First-principles data

Task: estimate the PET-OMat-S (machine-learned potential) result for HfPtZr (P4/nmm).
Answer: elastic constant C44 65.66 GPa, Poisson's ratio (Hill average) 0.342, longitudinal speed of sound in a polycrystal 4.027 km/s, transverse speed of sound in a polycrystal 1.973 km/s and elastic Debye temperature 244.0 K

Q: What does PET-MAD-S 1.6 (machine-learned potential) give for Ag₂NaSe₂Tl (P3̄m1)?
A: The elastic constant C44 is 12.24 GPa, the Poisson's ratio (Hill average) is 0.328, the longitudinal speed of sound in a polycrystal is 2.814 km/s, the transverse speed of sound in a polycrystal is 1.423 km/s and the elastic Debye temperature is 163.6 K.

Task: estimate the MACE-MPA-0 (machine-learned potential) result for InAlTe2 (R-3m).
Answer: elastic constant C44 22.08 GPa, Poisson's ratio (Hill average) 0.286, longitudinal speed of sound in a polycrystal 3.204 km/s, transverse speed of sound in a polycrystal 1.753 km/s and elastic Debye temperature 189.1 K

Task: estimate the PBEsol result for LaPd₂Sb₂Zr (P3̄m1).
Answer: elastic constant C44 39.80 GPa, Drude plasma energy (mean over directions) 2.805 eV, Drude plasma energy (in the basal plane) 2.823 eV, Drude plasma energy (along c) 2.768 eV, resistivity times mean free path, ρλ (mean over directions) 22.70 10⁻¹⁶ Ω m² and resistivity times mean free path, ρλ (in the basal plane) 24.67 10⁻¹⁶ Ω m²

Task: estimate the MACE-MPA-0 (machine-learned potential) result for Al₂CIn (R3̄m).
Answer: elastic constant C44 3.02 GPa and Poisson's ratio (Hill average) 0.359

Q: What does PET-OMat-S (machine-learned potential) give for CuIn₁₂Nb₈Ni₃ (R3̄m)?
A: The elastic constant C44 is 71.83 GPa, the Poisson's ratio (Hill average) is 0.284, the longitudinal speed of sound in a polycrystal is 4.851 km/s, the transverse speed of sound in a polycrystal is 2.666 km/s and the elastic Debye temperature is 333.1 K.

Q: What does MACE-MPA-0 (machine-learned potential) give for Ba₄O₁₂Ru₃Ti (R3̄m)?
A: The elastic constant C44 is 29.45 GPa, the Poisson's ratio (Hill average) is 0.322, the longitudinal speed of sound in a polycrystal is 5.059 km/s, the transverse speed of sound in a polycrystal is 2.594 km/s and the elastic Debye temperature is 358.3 K.

Q: What does PET-OMat-S (machine-learned potential) give for Sc4SbAsS2 (R-3m) (1 + 1 superlattice)?
A: The elastic constant C44 is 65.49 GPa, the Poisson's ratio (Hill average) is 0.249, the longitudinal speed of sound in a polycrystal is 5.728 km/s, the transverse speed of sound in a polycrystal is 3.312 km/s and the elastic Debye temperature is 401.3 K.

Q: What does PBEsol give for ordered Ta₀.₅Nb₀.₅ (Fd3̄m)?
A: The elastic constant C44 is 50.82 GPa, the Poisson's ratio (Hill average) is 0.367, the longitudinal speed of sound in a polycrystal is 4.600 km/s, the transverse speed of sound in a polycrystal is 2.106 km/s and the elastic Debye temperature is 271.8 K.
Experiment gives Ta0.5Nb0.5 (alloy, Im-3m) a Debye temperature of 239 K (calorimetric, T³ term of normal-state heat capacity).

Task: estimate the PET-OMAD-S (machine-learned potential) result for Zr2InN (R-3m).
Answer: elastic constant C44 60.49 GPa, Poisson's ratio (Hill average) 0.281, longitudinal speed of sound in a polycrystal 5.306 km/s, transverse speed of sound in a polycrystal 2.928 km/s and elastic Debye temperature 377.3 K

Q: What does PBEsol give for BiPu (Fm3̄m)?
A: The elastic constant C44 is 11.82 GPa, the largest spin moment on one atom is 5.071 μB, the Poisson's ratio (Hill average) is 0.291, the longitudinal speed of sound in a polycrystal is 2.815 km/s, the transverse speed of sound in a polycrystal is 1.529 km/s and the elastic Debye temperature is 161.7 K.
In experiments on it, the ordered moment is 0.5 μB (for Pu).

Q: What does PET-OMat-S (machine-learned potential) give for S₂SeTeZn₄ (P4̄m2)?
A: The elastic constant C44 is 35.21 GPa, the Poisson's ratio (Hill average) is 0.294, the longitudinal speed of sound in a polycrystal is 4.415 km/s, the transverse speed of sound in a polycrystal is 2.386 km/s and the elastic Debye temperature is 277.8 K.

Q: What does MACE-MPA-0 (machine-learned potential) give for ZrW2Mo2C5 (P3m1)?
A: The elastic constant C44 is 104.4 GPa, the Poisson's ratio (Hill average) is 0.323, the longitudinal speed of sound in a polycrystal is 7.156 km/s, the transverse speed of sound in a polycrystal is 3.656 km/s and the elastic Debye temperature is 551.1 K.

Task: estimate the PET-OMAD-S (machine-learned potential) result for Al₂As₄Bi₃Ga₅ (R3m).
Answer: elastic constant C44 23.26 GPa, Poisson's ratio (Hill average) 0.286, longitudinal speed of sound in a polycrystal 3.719 km/s, transverse speed of sound in a polycrystal 2.037 km/s and elastic Debye temperature 227.1 K

Q: What does PET-OMat-S (machine-learned potential) give for NSc₂ (I4₁/amd)?
A: The elastic constant C44 is 83.24 GPa, the Poisson's ratio (Hill average) is 0.229, the longitudinal speed of sound in a polycrystal is 7.666 km/s, the transverse speed of sound in a polycrystal is 4.545 km/s and the elastic Debye temperature is 593.0 K.

Task: estimate the PET-OMat-S (machine-learned potential) result for Co₄Rh (I4/m).
Answer: elastic constant C44 126.3 GPa, Poisson's ratio (Hill average) 0.255, longitudinal speed of sound in a polycrystal 5.122 km/s, transverse speed of sound in a polycrystal 2.938 km/s and elastic Debye temperature 428.4 K

Q: What does PET-OMat-S (machine-learned potential) give for CoHf₆S₂ (P6̄2m)?
A: The elastic constant C44 is 84.56 GPa, the Poisson's ratio (Hill average) is 0.292, the longitudinal speed of sound in a polycrystal is 4.172 km/s, the transverse speed of sound in a polycrystal is 2.263 km/s and the elastic Debye temperature is 287.7 K.

Q: What does MACE-MPA-0 (machine-learned potential) give for AuPt₂Zn₃ (P4/mmm)?
A: The elastic constant C44 is 52.73 GPa, the Poisson's ratio (Hill average) is 0.359, the longitudinal speed of sound in a polycrystal is 3.800 km/s, the transverse speed of sound in a polycrystal is 1.781 km/s and the elastic Debye temperature is 241.6 K.

Q: What does PBEsol give for AlCuIrMg (F4̄3m)?
A: The elastic constant C44 is 96.95 GPa, the Drude plasma energy (mean over directions) is 6.991 eV, the resistivity times mean free path, ρλ (mean over directions) is 9.207 10⁻¹⁶ Ω m² and the Poisson's ratio (Hill average) is 0.352.

Task: estimate the SevenNet-l3i5 (machine-learned potential) result for C₂CuK (P4/mmm).
Answer: elastic constant C44 1.02 GPa and Poisson's ratio (Hill average) 0.327

Q: What does PET-OMAD-S+D3(BJ) (machine-learned potential) give for As₂Ga₅PSb₂ (I4̄m2)?
A: The elastic constant C44 is 45.75 GPa, the Poisson's ratio (Hill average) is 0.275, the Vickers hardness (empirical estimate) is 5.179 GPa, the longitudinal speed of sound in a polycrystal is 4.504 km/s, the transverse speed of sound in a polycrystal is 2.508 km/s and the elastic Debye temperature is 290.1 K.

Task: estimate the MACE-MPA-0 (machine-learned potential) result for BeCl₆GeKNa (R3).
Answer: elastic constant C44 4.87 GPa, highest zone-centre vibration of the computed cell 697.0 cm⁻¹, energy of mixing from K2BeGeCl6 and Na2BeGeCl6 in the R3 structure 5.978 meV/atom, Poisson's ratio (Hill average) 0.335, longitudinal speed of sound in a polycrystal 3.080 km/s and transverse speed of sound in a polycrystal 1.534 km/s

Q: What does PET-OMat-S (machine-learned potential) give for Li₂NbSe₄V (P6̄m2)?
A: The elastic constant C44 is 36.57 GPa, the Poisson's ratio (Hill average) is 0.239, the longitudinal speed of sound in a polycrystal is 4.577 km/s, the transverse speed of sound in a polycrystal is 2.679 km/s and the elastic Debye temperature is 338.8 K.

Task: estimate the PBEsol result for HfZrSi2As2 (P4mm).
Answer: elastic constant C44 76.67 GPa, Drude plasma energy (mean over directions) 4.981 eV, Drude plasma energy (in the basal plane) 5.833 eV, Drude plasma energy (along c) 2.525 eV, resistivity times mean free path, ρλ (mean over directions) 15.15 10⁻¹⁶ Ω m² and resistivity times mean free path, ρλ (in the basal plane) 11.22 10⁻¹⁶ Ω m²

Task: estimate the SevenNet-0 (machine-learned potential) result for C₃Hf₄N₂Nb (R3̄m).
Answer: elastic constant C44 137.1 GPa, Poisson's ratio (Hill average) 0.306, longitudinal speed of sound in a polycrystal 6.011 km/s, transverse speed of sound in a polycrystal 3.179 km/s and elastic Debye temperature 462.3 K

Task: estimate the MACE-MPA-0 (machine-learned potential) result for NbTa₂W₂ (I4mm).
Answer: elastic constant C44 52.94 GPa, Poisson's ratio (Hill average) 0.366, longitudinal speed of sound in a polycrystal 4.766 km/s, transverse speed of sound in a polycrystal 2.191 km/s and elastic Debye temperature 284.1 K

Q: What does rVV10 give for Ge₂S₇Se₃Sn₃ (P3m1)?
A: The elastic constant C44 is 8.46 GPa and the Poisson's ratio (Hill average) is 0.294.

Task: estimate the MACE-MPA-0 (machine-learned potential) result for AlAs₂Sb (P3m1) (remark: doubtful: the cell is unstable against strain in DFT).
Answer: elastic constant C44 7.66 GPa, Poisson's ratio (Hill average) 0.312, longitudinal speed of sound in a polycrystal 3.654 km/s, transverse speed of sound in a polycrystal 1.910 km/s and elastic Debye temperature 200.9 K

Q: What does PET-OMat-S (machine-learned potential) give for Y2PdAu3Ga4 (P-4m2) (on the lattice of Y2PdCu3Ga4)?
A: The elastic constant C44 is 52.70 GPa, the Poisson's ratio (Hill average) is 0.406, the longitudinal speed of sound in a polycrystal is 4.384 km/s, the transverse speed of sound in a polycrystal is 1.741 km/s and the elastic Debye temperature is 226.3 K.

Q: What does MACE-MPA-0 (machine-learned potential) give for AgInMgNi (P4̄2m)?
A: The elastic constant C44 is 50.73 GPa, the Poisson's ratio (Hill average) is 0.356, the longitudinal speed of sound in a polycrystal is 4.001 km/s, the transverse speed of sound in a polycrystal is 1.889 km/s and the elastic Debye temperature is 246.1 K.

Task: estimate the PET-OMat-S (machine-learned potential) result for CrGa₃ (I4/mmm) (remark: not the ground state).
Answer: elastic constant C44 23.61 GPa, Poisson's ratio (Hill average) 0.322, longitudinal speed of sound in a polycrystal 4.060 km/s, transverse speed of sound in a polycrystal 2.079 km/s and elastic Debye temperature 278.8 K

Q: What does PET-MAD-S 1.6 (machine-learned potential) give for TaZn₃ (P6₃/mmc)?
A: The elastic constant C44 is 42.43 GPa, the Poisson's ratio (Hill average) is 0.336, the longitudinal speed of sound in a polycrystal is 4.325 km/s, the transverse speed of sound in a polycrystal is 2.150 km/s and the elastic Debye temperature is 293.1 K.